DFT results

Within DFT-r2SCAN, B2 ScRu is found to have a Raman scattering efficiency of the most intense mode of 0 ×10⁻⁹ per cm per sr and a Raman efficiency summed over all modes of 0 ×10⁻⁹ per cm per sr.
Within DFT-r2SCAN, rock-salt scandium(III) nitride is found to have a Raman scattering efficiency of the most intense mode of 0 ×10⁻⁹ per cm per sr, a Raman efficiency summed over all modes of 0 ×10⁻⁹ per cm per sr and an orientationally averaged clamped-ion permittivity of 10.24. As measured, ScN (Fm-3m) has an electronic permittivity of 8.3 (film, spectroscopic ellipsometry).